DFT results

Q: What does DFT-PBE give for defect chalcopyrite cadmium thioaluminate in I-4?
A: The density is 3.00 g/cm³, the energy above competing phases is -31 meV/atom and the cohesive energy is 3.82 eV/atom.
Measurements on it find a density of 3.06 g/cm³ (thiogallate).

Q: What does r2SCAN, static, by perturbation theory give for ReVO6 in C2?
A: The powder-averaged static d is 7.18 pm/V and the largest static d for like polarisations is 12.04 pm/V.

Q: What does DFT-PBEsol give for β-cristobalite silicon dioxide in I-42d (at 4 GPa)?
A: The volume is 13.1 Å³ per atom.
As measured, SiO2 (P3121) at ambient pressure has a volume of 12.58 Å³/atom (diffraction).

Q: What does optB86b-vdW give for Mg2SCl2 in R-3m?
A: The barrier to sliding is 0.99 meV/Å².

Q: What does DFT (r2SCAN) give for Rh3EuC in Pm-3m?
A: The formation energy is -0.28 eV per atom.

Task: estimate the r2SCAN+U+rVV10 result for MoSiI2Br5 in P21.
Answer: net magnetic moment 0.00 μB per atom

Q: What does DFT-PBE give for Pt3Ir in Pm-3m?
A: The density of states within about 0.4 eV of the Fermi level is 1.398 states/eV per atom.

Task: estimate the PBE+D3(BJ) result for In3La in Pm-3m (uniaxial [110] strain of +3%).
Answer: density of states within about 0.2 eV of the Fermi level 0.526 states/eV per atom, energy relative to the unstrained cell 6.046 meV/atom and uniaxial stress, positive in tension 2.212 GPa

Task: estimate the PBEsol+SOC result for AlAgNi2 in Fm-3m.
Answer: density of states within about 0.2 eV of the Fermi level 0.581 states/eV per atom and mean Fermi velocity 5.117 10⁵ m/s

Q: What does r2SCAN+U give for Li2CrCl2F2 in Fdd2?
A: The largest altermagnetic splitting is 0.16 eV, the mean altermagnetic splitting is 0.053 eV and the lead of the best altermagnetic order over the best other is 2.5 meV per magnetic atom.

Task: estimate the HSEsol result for InCd2LiSe4 in Cm.
Answer: calculated band gap 1.63 eV

Q: What does PET-MAD-S 1.6 (machine-learned potential) give for SrBaO2 in R-3m (at 4 GPa)?
A: The volume is 18.3 Å³ per atom.

Q: What does hybrid DFT (HSE06) give for BeGeN2 in Pna21?
A: The net magnetic moment is 0.00 μB per atom.

Q: What does DFT (r2SCAN) give for AlCuHf2 in P4/mmm?
A: The density of states within about 0.2 eV of the Fermi level is 0.603 states/eV per atom, the mean Fermi velocity is 3.912 10⁵ m/s, the shear modulus (Hill average) is 51.37 GPa, the Young's modulus (Hill average) is 135.6 GPa, the elastic constant C11 is 170.9 GPa and the elastic constant C12 is 93.02 GPa.

Q: What does RPBE give for tetragonal AuCsBr3 perovskite in I4/mmm (compare: elements)?
A: The volume in RPBE is 44.44 Å³ per atom and the formation energy in RPBE is -0.918 eV per atom.

Task: estimate the r2SCAN+rVV10 result for MgV4S5 in P-1.
Answer: spin polarisation of a current along its best direction 0.0 %, largest altermagnetic splitting 0.00 eV, mean altermagnetic splitting 0.000 eV and lead of the best altermagnetic order over the best other -4.9 meV per magnetic atom